Computed values

| Crystal | Space group | System | Method | V/N [Å^3/atom] | lab value |
|---|---|---|---|---|---|
| Pt3Zn8 | C2/m | - | r2SCAN | 14 | - |
| 2H-molybdenum ditelluride | - | - | rVV10 | 27 | volume 24.96 Å³/atom (diffraction) |
| β-MnNi | - | +1.6% [110] uniaxial strain | r2SCAN | 13 | unstrained MnNi (Pm-3m): volume 13.23 Å³/atom (diffraction) |
| K4Co3F12 | C2/m | - | r²SCAN+U | 14 | - |